At the r2SCAN level, VBiSrBaO6 (space group R3, #146) shows a formation energy of -2.51 eV/atom. According to r2SCAN+rVV10, K4PH (space group C2/c, #15) has a formation energy of -0.29 eV/atom. At the r2SCANh level, stannite-type CZTSe shows a formation energy of -0.52 eV/atom. Experimentally, Cu2ZnSnSe4 (I-4) has a formation enthalpy of -392 kJ/mol (calorimetry of direct synthesis from the elements). According to r2SCAN, CaAg(SeO4)2 (space group C2/m) has a formation energy of -1.12 eV/atom. At the r2SCAN level, Li2SnN2 (space group I-42d) shows a formation energy of -0.37 eV/atom. According to r2SCAN, Pd6CoZn (space group P-6m2, #187) (1/1 superlattice) (remark: doubtful: it includes the strain energy of another functional's geometry) has a formation energy of -0.14 eV/atom. According to r2SCAN, FeLa3O6 (space group Cmc21, #36) has a formation energy of -3.23 eV/atom. At the r2SCAN0 level, Pd3Gd (space group Pm-3m, #221) shows a formation energy of -1.01 eV/atom. Measurements on it find a formation enthalpy of -319 kJ/mol, or -0.826 eV/atom (powder, direct synthesis calorimetry). According to vdW-DF-cx, Cu2Pd5Sb (space group I4/mmm, #139) (remark: doubtful: it includes the strain energy of another functional's geometry) has a formation energy of -0.27 eV/atom. At the r2SCAN+rVV10 level, AlLaBaSe4 (space group P21/m, #11) shows a formation energy of -1.94 eV/atom. At the r2SCAN+rVV10 level, BiInWSe5 (space group P1) shows a formation energy of -0.49 eV/atom. At the r2SCAN level, Ni5Sr2Ge4 (space group C2/m, #12) shows a formation energy of -0.48 eV/atom.